Computed values

crystal; space group; experiment; method; remark; result
LiCrV(PO4)2F2; P1, no. 1; -; r2SCAN+U; -; "ΔE_hull 5 meV atom⁻¹; ρ_calc 3.34 g/cm³"
CaLa2Se4 (calcium lanthanum selenide); Fd-3m, no. 227; -; r2SCAN+rVV10; -; "ΔE_hull 149 meV atom⁻¹; cohesive energy (E_coh) 5.27 eV/atom; ρ_calc 4.42 g/cm³"
intermetallic OsGa3; P4_2/mnm, no. 136; formation enthalpy = -110 kJ/mol (298 K, direct synthesis calorimetry); DFT-r2SCAN; -; "ΔE_hull 0.0 meV atom⁻¹; cohesive energy (E_coh) 4.45 eV/atom; ρ_calc 9.30 g/cm³; E_form (SOC) -0.283 eV/atom"
TaHSe2; R3m, no. 160; -; r2SCAN+rVV10; -; "ΔE_hull 0.0 meV atom⁻¹; cohesive energy (E_coh) 4.88 eV/atom; ρ_calc 8.31 g/cm³; E_form (SOC) -0.852 eV/atom"
Mg2SeBr2; R-3m; -; r2SCAN+rVV10; -; "ΔE_hull 2 meV atom⁻¹; cohesive energy (E_coh) 3.47 eV/atom; ρ_calc 3.97 g/cm³"
Cs2UBr4F2; C2/m; -; r2SCAN+U; -; "ΔE_hull 25 meV atom⁻¹; ρ_calc 4.64 g/cm³"
InAlSb2 (indium aluminum antimonide); I-42d, no. 122; -; r2SCAN+rVV10; -; "ΔE_hull 0.0 meV atom⁻¹; cohesive energy (E_coh) 3.22 eV/atom; ρ_calc 5.05 g/cm³; E_form (SOC) -0.221 eV/atom"
CsTlRuCl6 (cesium thallium ruthenium chloride); P312, no. 149; -; r2SCAN+rVV10; -; "ΔE_hull 113 meV atom⁻¹; cohesive energy (E_coh) 3.20 eV/atom; ρ_calc 3.71 g/cm³; E_form (SOC) -1.218 eV/atom"
C6H6N2O4S; P21; -; r2SCAN+rVV10; -; "ΔE_hull 393 meV atom⁻¹; cohesive energy (E_coh) 4.70 eV/atom; ρ_calc 1.75 g/cm³"
ZrSn2F8; C2/m; -; r2SCAN+rVV10; -; "ΔE_hull 75 meV atom⁻¹; cohesive energy (E_coh) 4.94 eV/atom; ρ_calc 5.38 g/cm³; E_form (SOC) -3.112 eV/atom"
Cu3P4S3I3; Pnma, no. 62; -; r2SCAN+rVV10; -; "ΔE_hull 16 meV atom⁻¹; cohesive energy (E_coh) 3.31 eV/atom; ρ_calc 3.94 g/cm³; E_form (SOC) -0.214 eV/atom"
C12H8Cl2CuN4; P2_1/c, no. 14; -; r2SCAN+rVV10; -; "ΔE_hull 309 meV atom⁻¹; cohesive energy (E_coh) 5.09 eV/atom; ρ_calc 1.85 g/cm³"
BaSiF6; R-3m, no. 166; density = 4.279 g/cm³ (288 K); DFT-r2SCAN; -; "ΔE_hull 40 meV atom⁻¹; cohesive energy (E_coh) 5.30 eV/atom; ρ_calc 4.36 g/cm³"
RbCeON; R3m, no. 160; -; DFT-r2SCAN; -; "ΔE_hull 14 meV atom⁻¹; cohesive energy (E_coh) 4.98 eV/atom; ρ_calc 5.65 g/cm³"
TlCu(SO4)(OH); P2_1/m, no. 11; -; r2SCAN+U+rVV10; -; "ΔE_hull 0.0 meV atom⁻¹; ρ_calc 5.62 g/cm³; E_form (SOC) -1.273 eV/atom"
Cs2InVBr6 (cesium indium vanadium bromide); Fm-3m, no. 225; -; r2SCAN+U+rVV10; -; "ΔE_hull 106 meV atom⁻¹; ρ_calc 4.35 g/cm³"
RbTlAgI3 (rubidium thallium silver iodide); P2_1/m, no. 11; -; r2SCAN+rVV10; -; "ΔE_hull 48 meV atom⁻¹; cohesive energy (E_coh) 2.66 eV/atom; ρ_calc 5.10 g/cm³; E_form (SOC) -0.834 eV/atom"
MnVWO6 (manganese vanadium tungsten oxide); P-1, no. 2; -; r2SCAN+U; -; "ΔE_hull 65 meV atom⁻¹; ρ_calc 6.33 g/cm³"
RaPbBr4 (radium lead bromide); P4/mmm, no. 123; -; r2SCAN+rVV10; -; "ΔE_hull 54 meV atom⁻¹; cohesive energy (E_coh) 3.51 eV/atom; ρ_calc 5.74 g/cm³; E_form (SOC) -1.674 eV/atom"
LiSrB9O15; R3c, no. 161; -; DFT-r2SCAN; -; "ΔE_hull 1 meV atom⁻¹; cohesive energy (E_coh) 6.60 eV/atom; ρ_calc 2.50 g/cm³"
Al(SH)Se; Cm, no. 8; -; r2SCAN+rVV10; -; "ΔE_hull 31 meV atom⁻¹; cohesive energy (E_coh) 3.68 eV/atom; ρ_calc 2.85 g/cm³"
Ba6AsSe3S2; C2/m, no. 12; -; r2SCAN+rVV10; -; "ΔE_hull 79 meV atom⁻¹; cohesive energy (E_coh) 4.71 eV/atom; ρ_calc 4.71 g/cm³"
CoPdBr4; C2/c; -; r2SCAN+U+rVV10; -; "ΔE_hull 36 meV atom⁻¹; ρ_calc 5.16 g/cm³"
Tl3Tb2ErSe6 (thallium terbium erbium selenide); C2/m, no. 12; -; r2SCAN+rVV10; 4f levels left out; "ΔE_hull 0.0 meV atom⁻¹; ρ_calc 7.66 g/cm³; E_form (SOC) -1.572 eV/atom"